At the Boltzmann equation in PET-OMat, on a structure that the potential relaxed and DFT didn't level, Cu2NiTeO6 (Ibca) (temperature: 300) (remark: without scattering by spins) shows an average κ_L at 300 K (MLIP, BTE) of 1.86 W m-1 K-1, a highest principal lattice thermal conductivity at 300 K from the Peierls–Boltzmann equation with a machine-learned force field of 2.11 W m-1 K-1, a lattice thermal conductivity along the least conductive direction at 300 K (BTE, machine-learned potential) of 1.70 W m-1 K-1, a κ_ph anisotropy ratio (max/min, 300 K, MLFF + BTE) of 1.24, a direction-averaged LTC in the isotopically pure limit at 300 K (MLP-based phonon BTE) of 1.87 W m-1 K-1 and a phonon thermal conductivity along a at 300 K from the BTE with MLIP force constants of 1.70 W m-1 K-1. At the r2SCAN+rVV10 with HSE06 band edges level, the BeO (10-10)/KTbS2 (10-14) interface (remark: 4f levels left out) shows a hole barrier from the film into the substrate of -2.53 eV and an electron barrier from the substrate into the film of 3.92 eV. According to r2SCAN+rVV10, Cs2SiBrCl5 (I4mm) has an E(VB) − E(VB−1) of 0.00 eV. According to r2SCAN+rVV10, manganese selenide (MnSe2) (R-3m) has an average volume per atom of 21.5 Å³/atom. When MnSe2 (Pa-3) is measured, the volume is 22.02 Å³/atom (diffraction). At the rVV10 level, ordered ZrMo0.5W0.5Se4 (Pm) (superlattice with a 1 + 1 repeat) shows an E_form of -0.76 eV atom⁻¹. At the r2SCAN0 level, L21 Pd2HfAl shows an E_form of -0.98 eV atom⁻¹. At the DFT (r2SCAN) level, dolomite (CaMg(CO3)2) shows an in-plane (ab) hole effective mass of 3.7 m₀. According to PET-OMat-S+D3(BJ) (machine-learned potential), ordered Cs0.5K0.5MgSb0.25As0.75 (I4mm) has an E_form of -0.63 eV atom⁻¹. According to r2SCAN+U, BaVWO6 (C2) has a T_C of 12 K, a magnetic transition temperature from mean-field theory (MFT) of 19 K, a Θ_CW of 19 K, a magnon bandwidth of 15 meV, a spin-wave stiffness constant D of 24 meV Å² and an exchange stiffness coefficient of 0.07 pJ/m. According to DFT (r2SCAN), RaZrSi3O9 (P-6c2) has an energy above the ground-state hull of 0.0 meV/atom, an energy of cohesion of 6.62 eV atom⁻¹, a density ρ of 4.42 g/cm^3 and a formation energy with SOC of -3.277 eV atom⁻¹. According to r2SCAN+rVV10, potassium sodium zinc arsenide (K2Na2ZnAs2) (R-3m) has a density of states effective mass for electrons of 0.24 m₀, an effective conduction band density of states (300 K) of 3e+18 cm^-3, an E_CB2 − E_CB1 of 2.16 eV, a m_h of 3.4 m₀, a DOS effective mass m*_DOS (holes) of 5.6 m₀ and a N_V (300 K) of 3.4e+20 cm^-3. According to DFT (r2SCAN), potassium indium fluoride (KInF4) (Pnma) has a first moment of the normalized potassium partial phonon density of states of 121 cm-1, a first moment of the normalized indium partial phonon density of states of 184 cm-1 and a first moment of the normalized fluorine partial phonon density of states of 265 cm-1. At the r2SCAN+U level, magnesium gallium titanium oxide (MgGaTiO4) (P4_122) shows an elastic stiffness C11 of 324 GPa, an elastic stiffness C12 of 98.5 GPa, an elastic stiffness C13 of 139 GPa, an elastic stiffness C33 of 287 GPa, an elastic stiffness C44 of 101 GPa and an elastic stiffness C66 of 66.3 GPa. At the hybrid DFT (HSE06) level, lithium cadmium ruthenium fluoride (Li2CdRuF8) (Cmmm) shows a calculated bandgap of 2.92 eV. According to hybrid DFT (HSE06), GeO (Pmn2_1) has a calculated smallest direct band-gap energy E_g,dir of 2.54 eV and a calculated E_g (with SOC) of 1.61 eV. According to r2SCAN+rVV10 with HSE06 band edges, the Sn_Sb defect in wurtzite AlSb (P6_3mc) (Δμ at the growth limit of lowest defect ΔH_f) has a formation energy E_f of the defect with charge -1 for a Fermi level at the top of the valence band of 1.18 eV.